Crystal & Symmetry & Case & Theory & Remark & Result & measured \\
\hline
orthorhombic Mo₉Se₁₁ & Cmcm & neutral vacant molybdenum site, 8g (0.19, 0.38, 0.25), molybdenum-rich growth & r²SCAN & - & unrelaxed formation energy E_f 2.42 eV; change in net magnetic moment 1.7 μB & - \\
ZB gallium arsenide & - & complex of arsenic-site nitrogen and arsenic-site nitrogen & HSE06 & - & pairing energy (positive means attraction) for Fermi level at the valence band maximum -0.25 eV; pairing energy (positive means attraction) for Fermi level in the middle of the gap -0.25 eV; pairing energy (positive means attraction) for Fermi level at the conduction band minimum -0.25 eV; pairing energy (positive means attraction) for neutral pair from neutral constituents -0.25 eV & - \\
rhombohedral bismuth ferrite & R3c & - & r²SCAN & - & magnetic moment per atom 0.00 μB/atom & BiFeO3 (perovskite): saturation moment per atom = 0.01 μB (in a saturating field, 5 K, weak ferromagnetism of canted antiferromagnet, epitaxial film, SQUID magnetometry) \\
C40 CrSi2 & P6222 & Al on Si's site, in the growth that favours it most & r²SCAN with HSE06 band edges & further charges may be stable & defect formation energy E^f for a mid-gap Fermi level -0.31 eV & - \\
monoclinic In₃AsSe₃ & Cm & selenium-site phosphorus, 2a (0.68, 0, 0.53) & r²SCAN+rVV10 with HSE06 band edges & further charges may be stable & number of unpaired electrons (q = 0) 1; number of unpaired electrons (q = -1) 0.00 & - \\
monoclinic TaLaBa₂O₆ & C2/m & -3% biaxial strain parallel to (001) & PET-OMAD-S (machine-learned potential) & - & E_strain 12.44 meV per atom; average in-plane stress (tensile positive) -4.461 GPa & - \\
triclinic MoBi₁₄O₂₄ & P1 & - & r²SCAN & - & powder d_eff 1.23 pm/V; largest nonlinear optical coefficient d with fundamental and second harmonic polarised in the same direction 2.13 pm/V; nonlinear optical Miller delta δM 0.017 pm/V & - \\
rhombohedral MnC₂O₆ & R-3 & 2D sheet, 2 monolayers & LDA & - & maximum site-projected spin moment 2.934 μB & - \\
monoclinic Sc₃As₂Te & C2/m & - & r²SCAN, with independent particles & - & film k at 365 nm 1.91; film RI at 365 nm 3.04 & - \\
V2F7 & Imma & start: r²SCAN & spin-polarised G₀W₀@r²SCAN (with r²SCAN+U's spin-orbit coupling added) & - & CBM spin splitting (G0W0+SOC, r²SCAN starting point) 0.22 eV; r2SCAN+G0W0+SOC separation between the conduction band edge and the lowest unoccupied d state 0.00 eV & - \\
cubic BiIrTi₆ & Pm-3 & iridium-site copper, on 1 of 4 sublattice sites & N12 & - & mean density of states in a window of roughly ±0.4 eV centred on EF 1.249 states/eV per atom & - \\
tetragonal Al₄Ir₃MgLa₂ & P-4m2 & - & r²SCAN & - & calculated energy band gap 0.00 eV & - \\
Hf2TiPd4As4 & Pm & - & HSE06 + spin-orbit coupling & - & 300 K undoped thermopower along the axis of third-highest σ -15 uV/K; 600 K undoped thermopower along the axis of third-highest σ -12 uV/K; 900 K undoped thermopower along the axis of third-highest σ -11 uV/K & - \\
orthorhombic Sc₃As₂S & Immm & - & GGA-PBEsol & - & V/N 18.9 Å³ per atom & - \\
orthorhombic Li₄CaB₂O₆ & Pnnm & calcium-site sodium & HSE06 & further charges may be stable & (0/-1) acceptor level above the valence band 0.73 eV; (0/-1) acceptor level below the conduction band 5.95 eV & - \\
GaAlAsSb & R3m & - & HSE06 & - & calculated smallest direct gap 0.178 eV & - \\
trigonal PaNa₂Br₆ & P-31c & - & r²SCAN+rVV10 & - & E_above_hull 0.0 meV per atom; cohesive energy per atom 3.75 eV atom⁻¹; density 4.35 g cm⁻³; E_form (SOC) -1.744 eV atom⁻¹ & - \\
trigonal Ta₂CuS₄ & P3m1 & - & r²SCAN+rVV10 & - & real part ε1 of the complex permittivity for 633 nm light 14; imaginary part of the dielectric function at 633 nm 3.2 & - \\
Fe5Si3 & P63/mcm & - & r²SCAN & - & bulk modulus B 180 GPa & bulk modulus = 172 GPa (Synchrotron XRD to 96 GPa) \\
LaTeCl & P4/nmm & holes & r²SCAN + spin-orbit coupling & The undoped crystal's own electrons and holes change the coefficient by 10 μV/K or more up to 10¹⁹ per cm³ at 900 K, and the second set's often at heavier doping and lower temperature too. Those values hang on the gap, and on giving electrons and holes the same relaxation time. r2SCAN usually makes a gap too narrow. HSE06 gives these bands a gap of 0.89 eV & 300 K Seebeck coefficient when doped to 1e+18 carriers per cubic centimeter 480 uV/K; 300 K Seebeck coefficient when doped to 1e+19 carriers per cubic centimeter 288 uV/K; 300 K Seebeck coefficient when doped to 1e+20 carriers per cubic centimeter 129 uV/K; 300 K Seebeck coefficient when doped to 1e+21 carriers per cubic centimeter 31 uV/K & - \\
monoclinic LaKSiS₄ & P2₁ & - & r²SCAN+rVV10 & - & effective hole mass parallel to b 0.31 m_0; effective mass of holes in the a direction 13 m_0 & - \\
BaSrMgSi2O7 & P21 & at 600 K & r²SCAN & - & 50% thermal conductivity accumulation frequency 49 cm^-1; 90% thermal conductivity accumulation frequency 476 cm^-1 & - \\
monoclinic KI₂ & C2/m & - & GGA-PBEsol & - & lowest zone-center optical phonon frequency (negative if imaginary) 13.48 cm^-1; mean electronic dielectric constant ε∞ 4.578; polarization-averaged long-wavelength refractive index 2.140 & - \\
boron nitride (0001) [P6₃/mmc]/strontium oxide (100) [Fm-3m] interface & - & - & r²SCAN+rVV10 with HSE06 band edges & - & VBO (BN − SrO) -2.18 eV; CBO (BN − SrO) -1.44 eV & - \\